Computed values

When Cs3Mg(PH2)2(PO4) [P-1] (ion: Mn2+) is calculated with a hybrid's calculation of manganese's light (HSE06 ΔSCF on r2SCAN+U's structure, scaled to measurement), the energy of Mn²⁺'s emission is 2.39 eV. When LaNaNiO6W [P21/m] is calculated with r2SCAN+U (remark: the magnetic order is undecided), the largest atomic moment is 1.71 μB, the magnetisation is 0.00 T and the lead of parallel spins over the best other order is -6 meV per magnetic atom. We ran r2SCAN, averaged at 300 K on Ca2Nb3O10Tl [P21/c] and found that its mean hole mass is 2.04 mₑ. We ran DFT-r2SCAN on Ni3ThZn2 [P6/mmm] and found that its density is 9.97 g/cm³, its cohesive energy is 4.15 eV/atom and its states at Fermi level is 0.55 per eV per atom.